| Compound | Symmetry | Case | Method | Remark | Result | experiment |
|---|---|---|---|---|---|---|
| Na<sub>2</sub>Ti<sub>3</sub>O<sub>7</sub> | P2<sub>1</sub>/m | - | PBE+D3 | - | mean atomic volume 12 Å3/atom | volume 12.16 Å³/atom (diffraction) |
| Pd12Cu6In | R-3 | - | DFT-r2SCAN | - | mean atoms-in-molecules (AIM) charge on Pd -0.20 e; mean atoms-in-molecules (AIM) charge on Cu 0.25 e; mean atoms-in-molecules (AIM) charge on In 0.88 e | - |
| Sr3CaAl8 | P3m1 | - | DFT-r2SCAN | - | resistivity–mean free path product along the worst axis 20.0 ×10⁻¹⁶ Ω m² | - |
| CaRhF<sub>5</sub> | C2/c | - | r2SCAN shifted to the HSE06 gap | - | refractive index n<sub>b</sub> at 589 nm 1.58; refractive index n at 589 nm for polarisation normal to (100) 1.60; index of refraction along c at a wavelength of 589 nm 1.70 | - |
| ScInTe<sub>3</sub> | Cmc2<sub>1</sub> | - | r2SCAN+rVV10 | - | shear modulus μ 14 GPa; Young's modulus 36 GPa | - |
| W3Te2Se4 | P-6m2 | - | HSE06 with spin–orbit coupling | - | Seebeck coefficient S<sub>a</sub> of the undoped material at 600 K -278 μV K⁻¹; Seebeck coefficient S<sub>a</sub> of the undoped material at 900 K -259 μV K⁻¹ | - |
| CsHgBr<sub>3</sub> | Pm-3m | - | r2SCAN+rVV10 | - | colour parameter L* 46; a* (CIELAB colour) 0.00; CIELAB b* (+ yellow, − blue) -3; CIELAB chroma 3 | - |
| CaSn<sub>5</sub>Se<sub>6</sub> | C2/m | - | r2SCAN+rVV10 | - | elastic constant C<sub>46</sub> 21.1 GPa | - |
| BaScOsO6 | P312 | - | DFT-HSE06 | - | maximum absolute site-projected moment within Os spheres 0.44 μB | - |
| In2TeS4 | I4/m | - | DFT-HSE06 | - | calculated band gap 2.4 eV | - |
| Zr<sub>3</sub>SnN | Cmcm | - | DFT-r2SCAN | metallic, and in good metals electrons carry most of the heat | B/G 2.05; longitudinal wave speed c<sub>L</sub> 5.69 km s⁻¹; v<sub>t</sub> 3.09 km s⁻¹; Debye-averaged speed of sound 3.45 km s⁻¹; Debye temperature θ<sub>D</sub> 389 K; minimum lattice thermal conductivity κ<sub>min</sub> 0.95 W m⁻¹ K⁻¹ | - |
| Ni<sub>2</sub>MnSbO<sub>6</sub> | P1 | - | r2SCAN+U | - | shear modulus μ 86.8 GPa; Young's modulus 226 GPa; lateral contraction ratio ν 0.30; crystal density 6.16 g/cc; inverse volume compressibility 186 GPa; A^U 0.13 | - |
| Sr2V2O7 | C2/m | electrons | HSE06 with spin–orbit coupling | - | Seebeck coefficient at 600 K and a carrier concentration of 1e+18 cm⁻³ -791 μV K⁻¹; Seebeck coefficient at 600 K and a carrier concentration of 1e+19 cm⁻³ -593 μV K⁻¹; Seebeck coefficient at 600 K and a carrier concentration of 1e+20 cm⁻³ -395 μV K⁻¹; Seebeck coefficient at 600 K and a carrier concentration of 1e+21 cm⁻³ -202 μV K⁻¹ | - |
| AmPN3 | C2221 | - | DFT-HSE06 | - | calculated band gap 1.1 eV | - |
| CuInHfS<sub>4</sub> | Imma | vacancy on the Cu sublattice (V<sub>Cu</sub>), in the growth environment that most promotes this defect | r2SCAN with HSE06 band edges | - | formation energy at the VBM for charge state +1 1.61 eV; formation energy at the VBM for charge state 0 0.96 eV; formation energy at the VBM for charge state -1 0.98 eV | - |
| Al<sub>2</sub>LaZn<sub>3</sub> | P6/mmm | - | DFT (LDA) | - | average DOS within approximately ±0.2 eV of the Fermi level 0.484 states/eV per atom | - |
| ordered Ba<sub>0.5</sub>Sr<sub>0.5</sub>Pd<sub>5</sub> | Pmmm | - | DFT-r2SCAN | - | magnitude of the Sr quadrupole coupling constant 38.4 MHz; Sr NQR frequency ν<sub>NQR</sub> (highest line) 6.40 MHz | - |
| YMnCoGe<sub>2</sub> | I-4m2 | - | DFT-r2SCAN | - | mean atoms-in-molecules (AIM) charge on Y 1.69 e; mean atoms-in-molecules (AIM) charge on Mn 0.45 e; mean atoms-in-molecules (AIM) charge on Co -0.25 e; mean atoms-in-molecules (AIM) charge on Ge -0.95 e | - |
| CsRbPdGe2 | P-6m2 | - | DFT-r2SCAN | - | heat of formation -0.1 eV/atom | - |
| ZrSiO4 | I41/amd | - | PET-OMAD-S (machine-learned potential) | - | polycrystalline shear modulus in the Voigt-Reuss-Hill approximation 99.40 GPa; E<sub>Hill</sub> 257.9 GPa; elastic modulus C<sub>11</sub> 389.8 GPa; elastic modulus C<sub>12</sub> 63.05 GPa; elastic modulus C<sub>13</sub> 144.3 GPa; elastic modulus C<sub>33</sub> 448.8 GPa | shear modulus 109 GPa (zircon, single crystal, 298 K, isotropic average, nonmetamict), Young's modulus 195 GPa (zircon, 298 K), C11 423.7 GPa (zircon, single crystal), C12 69.7 GPa (zircon, single crystal, 298 K, nonmetamict), C13 149.5 GPa (zircon, single crystal, nonmetamict), C33 490 GPa (zircon) |
| CmTaO4 | C2/c | - | DFT-r2SCAN | - | effective mass of holes at 6° to the ab-plane normal 11 m_e; effective mass of holes in the b direction 31 m_e; effective mass of holes at 6° to the a-axis 35 m_e | - |
| V<sub>3</sub>Ge<sub>0.75</sub>Al<sub>0.25</sub> | Pm-3n | random solid solution | DFT-r2SCAN | - | average first-neighbour V–Ge interatomic distance 2.66 angstrom; average first-neighbour V–Al interatomic distance 2.68 angstrom | - |
| BeScAlTiO6 | Pna21 | temperature: 300 | DFT-HSE06 | - | phonon thermal conductivity along c at 300 K from Boltzmann transport calculations with the HSE06 hybrid functional 9.77 W m⁻¹ K⁻¹ | - |
| AgCd<sub>2</sub>AlO<sub>4</sub> | I-42m | vacancy on the Ag sublattice (V<sub>Ag</sub>) | r2SCAN with HSE06 band edges | further charges may be stable | unpaired-electron count n<sub>unp</sub> at a net charge of 0 1; unpaired-electron count n<sub>unp</sub> at a net charge of -1 0.00 | - |